| Formula | Symmetry | Case | Theory | Remark | Result | observed |
|---|---|---|---|---|---|---|
| Ba₂YCoO₅ (barium yttrium cobalt oxide) | P2₁ | - | r²SCAN+U shifted to the HSE06 gap | - | refractive index in the long-wavelength limit 1.97; electronic contribution to the dielectric constant 3.88; refractive index at 589 nm 2.03; long-wavelength refractive-index anisotropy 0.047; Δn at 589 nm 0.057; Abbe value 19 | - |
| Ga4GeSb2Se | I-4 | - | r2SCAN meta-GGA | - | heat of formation -0.3 eV/atom | - |
| T2-MgAl₂C₂ | - | - | r²SCANh | - | volume 11 Å^3/atom | volume 11.49 Å³/atom (298 K, diffraction) |
| Nd₂Hf₂O₅S₂ | I4/mmm | - | r2SCAN meta-GGA | 4f levels left out | energy above the ground-state hull 0.0 meV per atom; ρ 6.90 g cm⁻³; formation energy with SOC -3.389 eV/atom | - |
| MgPt5Zn2 | I4/mmm | - | r2SCAN meta-GGA | - | C11 277 GPa; C12 147 GPa; C13 176 GPa; C33 238 GPa; C44 93.2 GPa; C66 87.6 GPa | - |
| orthorhombic copper cadmium germanium selenide | - | - | r2SCAN meta-GGA | - | hole effective mass along the a axis 0.38 m₀; hole effective mass along [010] 1.4 m₀; effective mass of holes in the c direction 1.5 m₀ | - |
| Ni15InAlSi7O32 | Cm | - | r²SCAN+U | - | rigidity modulus 100 GPa; Young modulus 259 GPa | - |
| trirutile-type magnesium tantalate | - | - | r2SCAN meta-GGA | - | energy above the ground-state hull 6 meV per atom; atomization energy per atom 6.99 eV/atom; ρ 7.81 g cm⁻³; formation energy with SOC -3.131 eV/atom | - |
| Ba₂Sr₂As₂O | I4/mmm | - | HSE06 + spin-orbit coupling | - | relaxation-time-normalized electrical conductivity of the undoped crystal parallel to the a axis at 600 K 0.00013 ×10¹⁸ per Ω m s; relaxation-time-normalized electrical conductivity of the undoped crystal parallel to the a axis at 900 K 0.0078 ×10¹⁸ per Ω m s; σcc/τ at zero doping and T = 600 K 2.4e-05 ×10¹⁸ per Ω m s; σcc/τ at zero doping and T = 900 K 0.0013 ×10¹⁸ per Ω m s | - |
| NaCl-type yttrium monosulfide | - | - | r2SCAN meta-GGA | - | theoretical band gap 0.0 eV | band gap 0 eV (a metal, no gap) |
| MgPd₃B (magnesium palladium boride) | P4/mbm | - | r2SCAN meta-GGA | - | Drude plasma energy ħΩ_p 4.00 eV; √⟨v_F²⟩ 4.90 ×10⁵ m/s; ρλ 16.5 ×10⁻¹⁶ Ω m²; lowest free-carrier plasma energy 3.83 eV; maximum plasma frequency 4.08 eV; product of resistivity and electron mean free path along the most favourable axis 16.4 ×10⁻¹⁶ Ω m² | - |
| β-silicon carbide | - | under biaxial strain of +1% in the (111) plane | r2SCAN meta-GGA | without LO-TO splitting | top zone-centre optical mode 793 cm⁻¹ | unstrained SiC (3C (zinc blende), F-43m): highest zone-centre phonon 797.5 cm⁻¹ (292 K, FTIR reflectance) |
| CaH2P4O12 | P21/c | - | r2SCAN meta-GGA | - | H–O nearest-neighbor distance 1.01 angstrom; P–O nearest-neighbor distance 1.47 angstrom; Ca–O nearest-neighbor distance 2.28 angstrom | - |
| Gd₃AlCrS₇ (gadolinium aluminum chromium sulfide) | P1 | - | r2SCAN meta-GGA | - | energy above the ground-state hull 4 meV per atom; atomization energy per atom 5.22 eV/atom; ρ 5.10 g cm⁻³ | - |
| V₄MoGe₃ (vanadium molybdenum germanide) | I4/mcm | - | DFT (PBEsol) | - | DOS near EF (about ±0.4 eV) 0.721 states/eV per atom; modulus of rigidity (Hill average) 116.4 GPa; E_Hill 292.1 GPa; stiffness matrix element C11 406.7 GPa; stiffness matrix element C12 111.4 GPa; stiffness matrix element C13 103.0 GPa | - |
| rutile-type tantalum dioxide | - | - | r2SCAN meta-GGA | without LO-TO splitting | top zone-centre optical mode 706 cm⁻¹ | - |
| ScAuZnGa | F-43m | - | r2SCAN meta-GGA | - | Au–Zn nearest-neighbor distance 2.81 angstrom; Sc–Au nearest-neighbor distance 2.81 angstrom; Sc–Ga nearest-neighbor distance 2.81 angstrom | - |
| InSi₂P | P2₁/m | - | DD-r²SCANH with spin-orbit coupling | - | theoretical band gap 1.3 eV | - |
| potassium manganese phosphate | P1̄ | - | r²SCAN+U | - | C44 15.2 GPa; C55 21.1 GPa; C66 18.6 GPa; C14 3.9 GPa; C15 2.2 GPa; C16 -4.8 GPa | - |
| C8H18N2NiP2S2 | P21/c | - | r²SCAN+rVV10 | - | hole effective mass along the a axis 0.88 m₀ | - |
| Sc-Zr-Al compound Sc₃Zr₂Al₃ | Immm | - | r2SCAN meta-GGA | - | color coordinate L* 80; redness (a*) 1; CIE 1976 b* coordinate 4; CIELAB chroma C* 4 | - |
| TlBa₄In₃O₁₀ (thallium barium indium oxide) | Pma2 | - | HSE06 hybrid DFT | - | theoretical band gap 1.7 eV | - |
| Ca₄Ni₃CoSi₈O₂₄ | P2 | - | r²SCAN+U | - | conduction-band effective mass along a 49 m₀ | - |
| AlInP₂(100) (P4̄m2) [zincblende (110)] with a GeS(100) (Pnma) overlayer | - | - | r²SCAN+rVV10 with HSE06 band edges | - | ΔEv (GeS relative to AlInP₂) 0.49 eV; ΔEc (GeS relative to AlInP₂) -0.01 eV | - |